{"formula": "Ti3Ir/AlN(10-10) contact", "xc": "r²SCAN", "interface energy [J/m²]": 0.95}
{"formula": "Li2O(111) (antifluorite type) with a TiAl(101) overlayer", "xc": "r²SCAN+rVV10 with HSE06 band edges", "electron barrier [eV]": 4.85}
{"formula": "tetragonal La2Pd5Cu2In", "sg": "P4/mbm", "xc": "r²SCAN", "states at the Fermi level per eV per atom of its element (La 5d)": 0.46, "states at the Fermi level per eV per atom of its element (La 4f)": 0.044, "states at the Fermi level per eV per atom of its element (Pd 4d)": 0.15, "states at the Fermi level per eV per atom of its element (Cu 3d)": 0.059, "states at the Fermi level per eV per atom of its element (In 5s)": 0.060, "states at the Fermi level per eV per atom of its element (In 5p)": 0.58}
{"formula": "PdAg2S", "sg": "Cmcm", "xc": "HSE06+SOC", "undoped carriers of each sign (300 K) [per cm³]": 3.8e+20, "undoped carriers of each sign (600 K) [per cm³]": 4e+20, "undoped carriers of each sign (900 K) [per cm³]": 4.3e+20}
{"formula": "triclinic Cu2TiV3(PO4)6", "sg": "P1", "xc": "r²SCAN+U", "mean Bader charge (Cu) [e]": 1.14, "mean Bader charge (Ti) [e]": 2.49, "mean Bader charge (V) [e]": 2.25, "mean Bader charge (P) [e]": 3.91, "mean Bader charge (O) [e]": -1.46}
{"formula": "monoclinic LiCrGe2O6", "sg": "C2/c", "xc": "r²SCAN+U", "shear modulus [GPa]": 59, "Young's modulus [GPa]": 151}
{"formula": "rhombohedral Hf5N4", "sg": "R-3m", "xc": "phonons alone in r²SCAN, at 300 K", "mean free path of electrons at 300 K in r2SCAN [nm]": 2.4}
{"formula": "cubic ScPt2In", "sg": "Fm-3m", "xc": "r²SCAN", "states at the Fermi level [per eV per atom]": 0.43}
{"formula": "CrTa2O5N", "sg": "C2/m", "xc": "r²SCAN+U", "energy above hull [meV/atom]": 53, "density [g/cm³]": 8.33, "formation energy with spin-orbit coupling [eV/atom]": -2.603}
{"formula": "Zn2O(CN2)", "sg": "P3m1", "xc": "r²SCAN+rVV10", "theoretical band gap [eV]": 2.0}
{"formula": "orthorhombic GaAl4P5", "sg": "Imm2", "case": "point defect V(Al), 4d position, fractional coordinates 0, 0.4, 0", "xc": "r²SCAN with HSE06 band edges", "remark": "further charges may be stable", "transition level above valence band (+3/+1) [eV]": 0.81, "transition level below conduction band (+3/+1) [eV]": 1.46, "transition level above valence band (+1/-1) [eV]": 1.20, "transition level below conduction band (+1/-1) [eV]": 1.07}
{"formula": "Co3Cu", "sg": "P-6m2", "case": "+1.6% biaxial strain in the (0001) plane", "xc": "MEAM (force field)", "volume [Å³ per atom]": 12}
{"formula": "tetragonal Mg2Co2AgZn5", "sg": "P4/mbm", "case": "point defect V(Mg)^0, in the magnesium-rich limit", "xc": "r²SCAN", "unrelaxed formation energy [eV]": 1.71, "change of net moment [μB]": 1.4}
{"formula": "Nb6WC2N5", "sg": "P1", "case": "neutral N vacancy (site 3 of 5), 28-atom cell, from the pure elements", "xc": "BEEF-vdW", "remark": "doubtful: it includes the strain energy of another functional's geometry", "formation energy [eV]": 3.7}
{"formula": "monoclinic K2CoPt2S4", "sg": "C2/m", "xc": "r²SCAN", "nearest neighbours (Co–S) [Å]": 2.23, "nearest neighbours (Pt–S) [Å]": 2.35, "nearest neighbours (K–S) [Å]": 3.31}
{"formula": "Ba3SrPu2O9", "sg": "C2/m", "xc": "r²SCAN", "energy above hull [meV/atom]": 34, "cohesive energy [eV/atom]": 5.79, "density [g/cm³]": 7.29, "formation energy with spin-orbit coupling [eV/atom]": -3.165}
{"formula": "Nb3V4Sn2", "sg": "P-3m1", "xc": "r²SCAN", "permittivity at 633 nm (ε1)": 16, "permittivity at 633 nm (ε2)": 27}
{"formula": "tetragonal LiAgZnSiSe4", "sg": "I-4", "xc": "HISS+SOC", "elastic Debye temperature [K]": 244.8}
{"formula": "tetragonal CeRu2Ge2", "sg": "I4/mmm", "xc": "r²SCAN", "states at the Fermi level per eV per atom of its element (Ce 5d)": 0.41, "states at the Fermi level per eV per atom of its element (Ce 4f)": 0.96, "states at the Fermi level per eV per atom of its element (Ru 4d)": 0.46, "states at the Fermi level per eV per atom of its element (Ge 4s)": 0.032, "states at the Fermi level per eV per atom of its element (Ge 4p)": 0.18}
{"formula": "CuNiP2O7", "sg": "P-1", "xc": "r²SCAN+U", "Neel temperature [K]": 19, "mean field temperature [K]": 27, "Curie Weiss temperature [K]": -17, "magnon bandwidth [meV]": 17, "fastest magnon speed [km/s]": 3.7, "slowest magnon speed [km/s]": 1.0}
{"formula": "orthorhombic CuScSb2S5", "sg": "Cmc21", "case": "point defect Sc(Cu)", "xc": "r²SCAN+rVV10 with HSE06 band edges", "unpaired electrons (charge +2)": 0.00, "unpaired electrons (charge +1)": 1, "unpaired electrons (charge 0)": 0.00, "unpaired electrons (charge -3)": 1}
{"formula": "monoclinic GaScIn2N4", "sg": "C2/m", "xc": "PBEsol", "lowest optical phonon at the zone centre (negative if imaginary) [cm⁻¹]": 94.72}
{"formula": "cubic Laves phase SmRh2", "xc": "PBEsol", "formation energy [eV per atom]": -0.7, "measured": "formation enthalpy -197 kJ/mol (by direct synthesis calorimetry)"}
{"formula": "monoclinic CaN2I2", "sg": "C2/m", "xc": "r²SCAN+SOC", "valence spin splitting [meV]": 0.00, "valence spin splitting coefficient α [eV Å]": 0.00, "conduction spin splitting [meV]": 0.00, "conduction spin splitting coefficient α [eV Å]": 0.00}
{"formula": "tetragonal YPtAuAg", "sg": "I-4m2", "xc": "r²SCAN", "lowest optical phonon at the zone centre (negative if imaginary) [cm⁻¹]": 87.18}
{"formula": "tetragonal MnPd2Pt9", "sg": "P4/mmm", "xc": "r²SCAN", "theoretical band gap with spin-orbit coupling [eV]": 0.00}
{"formula": "orthorhombic Zr3GeN", "sg": "Cmcm", "xc": "r²SCAN", "superconducting gap [meV]": 0.031, "London penetration depth [nm]": 71, "coherence length [nm]": 1900, "Sommerfeld coefficient with phonon enhancement [mJ/(K² mol of formula units)]": 7.2, "states of both spins at Fermi level [per eV per atom]": 0.45, "plasma energy [eV]": 3.2}
{"formula": "ScMg2Zr4", "sg": "Cmmm", "xc": "r²SCAN", "volume [Å³ per atom]": 24}
{"formula": "(22-1) monoclinic ZrPN3 surface", "sg": "C2/c", "case": "terminated by 2 N, with N beneath, from the bulk band edges", "xc": "r²SCAN", "surface ionization energy [eV]": 6.4}
{"formula": "shandite-type Co3InSnS2", "case": "point defect O(S)", "xc": "r²SCAN with HSE06 band edges", "zero phonon line (electron capture at charge +1) [eV]": 0.43, "relaxation energy (electron capture at charge +1) [eV]": 0.19, "mean phonon energy (electron capture at charge +1) [meV]": 26, "lower bound on the Huang Rhys factor (electron capture at charge +1)": 7.5, "classical barrier to nonradiative capture (electron capture at charge +1) [eV]": 0.07}
{"formula": "orthorhombic AgF2", "sg": "Pbcn", "xc": "r²SCAN+rVV10", "mean spins with what they induce (Ag) [μB]": 0.70}
{"formula": "hexagonal TmAuIn", "sg": "P-62m", "xc": "r²SCAN", "electrons per atom (filled shells, In 5p)": 2.5, "band centre from the Fermi level (filled shells, In 5p) [eV]": -2.99}